compound, symmetry, system, method, calculated bandgap [eV], lab value
orthorhombic lanthanum tantalate, -, -, GW (G0W0@PBEsol), 5.1, -
Ba₄Bi₂O, P2₁/m, -, HSE06, 1.1, -
SrGa₄O₇, Pmn2₁, -, HSE06, 4.5, -
Ga2Al2P3N, R3m, -, HSE06, 1.0, -
discandium carbide (Sc₂C), P3̄m1, at 4 GPa, PBEsol, 0.0, -
BaSb3, P21/c, -, HSE06, 0.9, -
cesium tetrathiotungstate (Cs₂WS₄), Pnma, -, HSE06, 3.0, -
YCu₃Te₃, R3̄, -, r²SCAN, 0.9, "YCu3Te3 (trigonal, P-3): band gap 0.72 eV (thermal gap from conductivity)"
OsC₆N₄H₈Cl₄, P1̄, -, HSE06, 1.8, -
CsKU2O7, P4/mmm, -, HSE06, 3.5, -
K₂N₂Cl, C2/m, -, LDA, 0.0, -
Ta2RhTe6, C2/m, -, rMS-RPBEl, 0.0, -
Li₂MgZn, Fm3̄m, -, vdW-DF-cx, 0.0, -
SrCaGa₄O₈, Imm2, -, r²SCAN, 3.7, -
Cu2Cd3P10, R3m, -, r2SCAN+rVV10, 1.1, -
Rb2VSe3, Cmcm, -, r2SCAN+rVV10, 0.9, -
melilite-type Sr₂ZnGe₂OS₆, -, -, HSE06, 3.6, band gap 3.0 eV (optical)
FeCu₂Sn₄, I4/mmm, -, HSE06, 0.0, -
Ru2O5, C2/m, "(001) surface, 9.7 Å film", LDA, 0.0, -
SrLaMnN₄, P2₁/m, -, HSE06, 2.1, -
LiGe₂Br₅, C2/m, -, r2SCAN+rVV10, 2.2, -
Al₆As₅Sb, P4̄m2, -, PBEsol, 1.0, -
CuInSn, R3̄m, -, HSE06, 0.0, -
cotunnite HfO2, Pnma, +2% uniaxial strain along [010], HSE06, 5.2, "unstrained HfO2 (monoclinic, P21/c): band gap 5.8 eV"
MgBe2N2, P-3m1, "(10-11) surface, 13.6 Å film", PBEsol+D3, 3.2, -
aluminum phosphate (AlPO₄), P2₁, -, r2SCAN+D3(BJ)-ATM, 6.3, AlPO4 (phase not stated): optical gap 8.1 eV
antifluorite lithium sulfide, -, -, HSE06, 4.3, -
HgCd6S7, R3m, -, HSE06, 1.6, -
Ba₂CdH₆, P3̄m1, -, DD-PBE0, 2.7, -
SrPtO3, Cmcm, -, DD-RSH-CAM with spin-orbit coupling, 3.6, -
Zr₂NiPdAg₂In₂, P4̄m2, -, r²SCAN, 0.0, -
Mg₃Te₄O₁₁, P1̄, -, HSE06, 4.2, -